First-principles data

LaSrZn2 (No. 123) was studied in r²SCAN, where its magnetisation equals 0.029 T and its spin polarisation at Fermi level equals 3 %.
Within r2SCAN+rVV10, Ag3Br8Th (No. 166) is found to have a magnetisation of 0.033 T and a spin polarisation at Fermi level of -92 %.
Within r²SCAN, Pt2SnU2 (No. 136) is found to have a magnetisation of 0.009 T and a spin polarisation at Fermi level of -23 %.
Within r2SCAN+U, NiNb2O6 (Pbcn) is found to have a magnetisation of 0.23 T.
Within r²SCAN, NpO6Rb2Sr2 (No. 12) is found to have a magnetisation of 0.053 T.
AsGe2Sc5 (No. 140) was studied in r²SCAN, where its magnetisation equals 0.16 T and its spin polarisation at Fermi level equals 67 %.
Within r2SCAN+U, CeCsI4 (No. 15) is found to have a magnetisation of 0.040 T.
CaO6RuSn (No. 163) was studied in r²SCAN, where its magnetisation equals 0.20 T and its spin polarisation at Fermi level equals 100 %.
Within r²SCAN, AlCr2Se6Tl3 (No. 12) is found to have a magnetisation of 0.25 T and a spin polarisation at Fermi level of 73 %.
Within r²SCAN, Cr3Ge2Zr (No. 194) is found to have a magnetisation of 0.25 T and a spin polarisation at Fermi level of -98 %.
Experiment gives Co0.75Mn0.25 (alloy, Fm-3m) a saturation moment per atom of 0.5 μB (magnetisation). Within r²SCAN, Co3Mn (No. 71) is found to have a magnetisation of 2.29 T and a spin polarisation at Fermi level of -46 %.
ZrTiAu4 (P4/mmm) was studied in r²SCAN, where its magnetisation equals 0.037 T and its spin polarisation at Fermi level equals 33 %.
Cr12P7 (No. 174) was studied in r²SCAN, where its magnetisation equals 0.028 T and its spin polarisation at Fermi level equals 18 %.
Within r2SCAN+U, Ca2MgFe(CO3)4 (P-1) is found to have a magnetisation of 0.22 T.
ReRuV2 (No. 123) was studied in r²SCAN, where its magnetisation equals 0.14 T and its spin polarisation at Fermi level equals 56 %.
Within r²SCAN, EuNi5 (P6/mmm) is found to have a magnetisation of 0.62 T and a spin polarisation at Fermi level of 83 %.